DFT results

When ErPO4 (I41/amd) is measured, the formation enthalpy is -1985 kJ/mol (powder, 298 K, oxide-melt drop solution calorimetry). With rVV10, we obtain for ErPO4 [I41/amd] a formation energy of -3.17 eV per atom.
Calculations on Rb2Mg(CO3)2 [R-3m] with HSE06 yield a calculated least direct gap of 6.31 eV and a calculated band gap with spin-orbit coupling of 6.31 eV.
With r2SCAN, we obtain for zinc beryllium oxide (Zn$_{4}$BeO$_{5}$) [R$\bar{3}$m, no. 166] a magnetic moment of 0.00 μB per atom.
Calculations on barium calcium lead oxide (Ba$_{3}$CaPb$_{2}$O$_{8}$) [P$\bar{3}$m1, no. 164] with MS2 (remark: doubtful: it includes the strain energy of another functional's geometry) yield a formation energy of -1.96 eV per atom.
With r2SCAN, we obtain for barium copper scandium sulfide (BaCuScS$_{3}$) [Cmcm, no. 63] (temp. 300 K) a lattice thermal conductivity of 3.1 W/(m K), an isotopically pure lattice thermal conductivity of 3.2 W/(m K), a lattice thermal conductivity in 100 nm grains of 2.3 W/(m K), a lattice thermal diffusivity of 1.8 mm²/s, an isochoric heat capacity of 1.79 MJ/(m³ K) and a heat capacity weighted anharmonic linewidth percent of frequency of 2.2.
Calculations on cobalt manganese fluoride (Co$_{3}$MnF$_{12}$) [C2/c, no. 15] with HSE06 yield a formation energy of -2.36 eV per atom.
Calculations on nickel copper phosphide (NiCu$_{2}$P) [R3m, no. 160] with r2SCAN yield an elastic constant (C11) of 239 GPa, an elastic constant (C12) of 180 GPa, an elastic constant (C13) of 91.8 GPa, an elastic constant (C33) of 195 GPa, an elastic constant (C44) of 45.2 GPa and an elastic constant (C14) of -6.1 GPa.
Calculations on Cmcm HfGe2(010) on Im-3m W(111), fit 3 with r²SCAN+rVV10 yield a work of separation of 4.29 J/m², a shortest distance across of 2.51 Å and a contact potential of -0.466 eV.